{"formula": "BaHBrO (Pnma, 16 atoms per cell, 295 K, neutron powder diffraction)", "source": "measured", "unit cell volume": "343.4 Å³, or 21.46 Å³ per atom"}
{"formula": "ErVO4 (I41/amd, Z = 4, diffraction)", "source": "measured", "unit cell volume": "316 Å³, or 13.17 Å³ per atom"}
{"formula": "Sr2MnMoO6 (P42/n, 40 atoms per cell, diffraction)", "source": "measured", "unit cell volume": "503.9 Å³, or 12.60 Å³ per atom"}
{"formula": "Mn3H2Se3O10 (P-1, Z = 2, 293 K, diffraction)", "source": "measured", "unit cell volume": "507.2 Å³, or 14.09 Å³ per atom"}
{"formula": "K3VS4 (orthorhombic K3[VS4], Pnma, 32 atoms per cell, 298 K, Pnma setting, X-ray diffraction)", "source": "measured", "unit cell volume": "886.7 Å³, or 27.71 Å³ per atom"}
{"formula": "Cu5Si4H2O14 (Pbca, 100 atoms per cell, diffraction)", "source": "measured", "unit cell volume": "1055 Å³, or 10.55 Å³ per atom"}
{"formula": "TlCl (Pm-3m, 2 atoms per cell)", "source": "measured", "unit cell volume": "56.62 Å³, or 28.31 Å³ per atom"}
{"formula": "ZrB2 (AlB2 type, P6/mmm, 3 atoms per cell)", "source": "measured", "unit cell volume": "30.5 Å³, or 10.17 Å³ per atom"}
{"formula": "MgCuGe (AsCuMg type, P4/nmm, Z = 2, single crystal)", "source": "measured", "unit cell volume": "101.1 Å³, or 16.85 Å³ per atom"}
{"formula": "Mn3P4H12N2O16 (P21/c, 74 atoms per cell, 293 K, diffraction)", "source": "measured", "unit cell volume": "738.1 Å³, or 9.97 Å³ per atom"}
{"formula": "K3Fe3P4H2O17 (Pnna, 116 atoms per cell, 293 K, diffraction)", "source": "measured", "unit cell volume": "1457 Å³, or 12.56 Å³ per atom"}
{"formula": "ZnGeAs2 (chalcopyrite, I-42d, Z = 4, 298 K)", "source": "measured", "unit cell volume": "358.8 Å³, or 22.43 Å³ per atom"}